Formula & Space group & System & Functional & Remark & Result & observed \\
\hline
hexagonal Be & #194 & - & PET-OMAD-S (machine-learned potential) & - & lowest optical phonon at the zone centre (negative if imaginary) 466.2 cm⁻¹; mean linear thermal expansion coefficient at 300 K 12.77 10⁻⁶/K; thermal expansion coefficient across the c axis at 300 K 13.84 10⁻⁶/K; thermal expansion coefficient along the c axis at 300 K 10.61 10⁻⁶/K; mean Grüneisen parameter at 300 K 1.374; heat capacity at constant pressure at 300 K 15.92 J/(mol K) & linear thermal expansion coefficient 12 10⁻⁶/K (hexagonal), linear thermal expansion coefficient 12 10⁻⁶/K (α, hcp, in the basal plane, 293 K), linear thermal expansion coefficient 11 10⁻⁶/K (A3, single crystal, along c), Grüneisen parameter 1.17, heat capacity 16.4 J/(mol K) (298.15 K, evaluated compilation) \\
monoclinic ZrY$_{2}$O$_{5}$ & #11 & - & PBEsol, harmonic & - & ratio of the lowest phonon gap's upper edge to its lower (1 if there is no gap) by PBEsol 1; zero-point energy by PBEsol 61.8 meV per atom; vibrational entropy at 298 K by PBEsol 161.6 J/(mol K); harmonic heat capacity at 298 K by PBEsol 157.6 J/(mol K) & - \\
tetragonal ordered Cs$_{0.5}$Rb$_{0.5}$H & #123 & - & GGA-PBEsol & doubtful & mean linear thermal expansion coefficient at 300 K 39.50 10⁻⁶/K; mean Grüneisen parameter at 300 K 1.143; heat capacity at constant pressure at 300 K 41.68 J/(mol K); entropy at 298.15 K 69.06 J/(mol K) & - \\
MnP-type PdSi & - & - & PET-OMAD-S (machine-learned potential) & - & lowest optical phonon at the zone centre (negative if imaginary) 93.03 cm⁻¹; mean linear thermal expansion coefficient at 300 K 10.69 10⁻⁶/K; mean Grüneisen parameter at 300 K 1.948; heat capacity at constant pressure at 300 K 46.10 J/(mol K); entropy at 298.15 K 57.86 J/(mol K) & linear thermal expansion coefficient 16 10⁻⁶/K \\
NaGeAsO5 & C2/c & - & r2SCAN, harmonic, at constant volume & - & harmonic heat capacity at 298 K by r2SCAN 143.2 J/(mol K) & - \\
bunsenite (NiO) & - & - & a learned potential, quasi-harmonic to first order, at constant pressure, on a structure that the potential relaxed and DFT didn't & - & heat capacity at constant pressure at 300 K by a learned potential 41.0 J/(mol K) & heat capacity 10.6 cal/(mol K) (298 K) \\
trigonal ordered Ga$_{0.75}$Al$_{0.25}$P & #156 & - & PET-OMAD-S (machine-learned potential) & - & lowest optical phonon at the zone centre (negative if imaginary) 59.36 cm⁻¹; mean linear thermal expansion coefficient at 300 K 5.130 10⁻⁶/K; thermal expansion coefficient across the c axis at 300 K 5.704 10⁻⁶/K; thermal expansion coefficient along the c axis at 300 K 3.984 10⁻⁶/K; mean Grüneisen parameter at 300 K 0.679; heat capacity at constant pressure at 300 K 43.46 J/(mol K) & - \\
half-Heusler LuPtSb & F-43m & - & GGA-PBEsol & - & mean linear thermal expansion coefficient at 300 K 9.205 10⁻⁶/K; mean Grüneisen parameter at 300 K 1.785; heat capacity at constant pressure at 300 K 73.68 J/(mol K); entropy at 298.15 K 120.66 J/(mol K) & - \\
Li2PbF6 & P-31m & element: Pb & r2SCAN, harmonic & - & ratio of the lowest phonon gap's upper edge to its lower (1 if there is no gap) by r2SCAN 1; zero-point energy by r2SCAN 52.9 meV per atom; vibrational entropy at 298 K by r2SCAN 207.0 J/(mol K); mean frequency of Pb's vibrations by r2SCAN 139 cm⁻¹; mean force constant of Pb by r2SCAN 461 N/m; root-mean-square displacement of Pb along one axis at 0 K by r2SCAN 0.0308 Å & - \\
ScNi2In & Fm-3m & - & GGA-PBEsol & - & lowest optical phonon at the zone centre (negative if imaginary) 126.6 cm⁻¹; mean linear thermal expansion coefficient at 300 K 13.22 10⁻⁶/K; mean Grüneisen parameter at 300 K 1.982; heat capacity at constant pressure at 300 K 98.60 J/(mol K); entropy at 298.15 K 137.84 J/(mol K) & - \\
tetragonal Ru$_{2}$BaSb$_{2}$ & #139 & element: Sb & a learned potential, harmonic, on a structure that the potential relaxed and DFT didn't & - & ratio of the lowest phonon gap's upper edge to its lower (1 if there is no gap) by a learned potential 1; zero-point energy by a learned potential 27.3 meV per atom; vibrational entropy at 298 K by a learned potential 186.5 J/(mol K); mean frequency of Sb's vibrations by a learned potential 153 cm⁻¹; root-mean-square displacement of Sb along one axis at 298 K by a learned potential 0.080 Å & - \\
orthorhombic AlAg$_{2}$ & #62 & - & a learned potential, quasi-harmonic to first order, at constant pressure, on a structure that the potential relaxed and DFT didn't & - & heat capacity at constant pressure at 300 K by a learned potential 74.4 J/(mol K) & AlAg2 (P63/mmc): heat capacity 75.3 J/(mol K) (298 K) \\
trigonal ordered Sn$_{0.5}$Si$_{0.5}$F$_{3}$ & #143 & - & a learned potential, harmonic, at constant volume, on a structure that the potential relaxed and DFT didn't & - & harmonic heat capacity at 298 K by a learned potential 76.8 J/(mol K) & - \\
cubic F$_{2}$Pb & - & - & PET-OMAD-S (machine-learned potential) & - & lowest optical phonon at the zone centre (negative if imaginary) 104.9 cm⁻¹; mean linear thermal expansion coefficient at 300 K 34.89 10⁻⁶/K; mean Grüneisen parameter at 300 K 3.153; heat capacity at constant pressure at 300 K 78.24 J/(mol K); entropy at 298.15 K 114.66 J/(mol K) & linear thermal expansion coefficient 28.5 10⁻⁶/K (300 K), Grüneisen parameter 0.8 (fluorite, low-temperature limit), heat capacity 17.75 cal/(mol K) (β, 298 K), standard entropy 27.35 cal/(mol K) (β, 298 K) \\
La2MgNi2 & P4/mbm & - & r2SCAN, quasi-harmonic to first order, at constant pressure, with the electrons' part, if any & - & heat capacity at constant pressure at 300 K by r2SCAN 127.0 J/(mol K) & - \\
orthorhombic AgPd$_{2}$Ca$_{2}$ & #71 & - & PET-OMAD-S (machine-learned potential) & - & lowest optical phonon at the zone centre (negative if imaginary) 64.21 cm⁻¹; mean linear thermal expansion coefficient at 300 K 14.27 10⁻⁶/K; mean Grüneisen parameter at 300 K 1.540; heat capacity at constant pressure at 300 K 122.75 J/(mol K); entropy at 298.15 K 200.90 J/(mol K) & - \\
cubic RhPSe & #198 & - & a learned potential, quasi-harmonic to first order, at constant pressure, on a structure that the potential relaxed and DFT didn't & - & heat capacity at constant pressure at 300 K by a learned potential 65.4 J/(mol K) & - \\
AlB2-type NbB$_{2}$ & #191 & pressure: 6 GPa & GGA-PBEsol & - & entropy at 298.15 K 37.56 J/(mol K) & NbB2 (hexagonal, P6/mmm) at ambient pressure: standard entropy 37.4 J/(mol K) (298 K) \\
orthorhombic LiBF$_{4}$ & #63 & - & a learned potential, harmonic, at constant volume, on a structure that the potential relaxed and DFT didn't & - & harmonic heat capacity at 298 K by a learned potential 102.6 J/(mol K) & - \\
trigonal NaK$_{2}$I$_{3}$O$_{9}$ & #158 & element: K & a learned potential, harmonic, at constant volume, on a structure that the potential relaxed and DFT didn't & - & harmonic heat capacity at 298 K by a learned potential 302 J/(mol K) & - \\
Hf2Si & I4/mcm & - & GGA-PBEsol & - & entropy at 298.15 K 95.43 J/(mol K) & - \\
orthorhombic Cr$_{2}$CeB$_{6}$ & #71 & - & PBEsol, harmonic, at constant volume & - & harmonic heat capacity at 298 K by PBEsol 140.4 J/(mol K) & - \\
HfAuAl & F-43m & element: Au & PBEsol, harmonic, at constant volume & - & harmonic heat capacity at 298 K by PBEsol 69.9 J/(mol K) & - \\
Ba4SrO5 & I4/mmm & - & a learned potential, harmonic, at constant volume, on a structure that the potential relaxed and DFT didn't & - & harmonic heat capacity at 298 K by a learned potential 231 J/(mol K) & - \\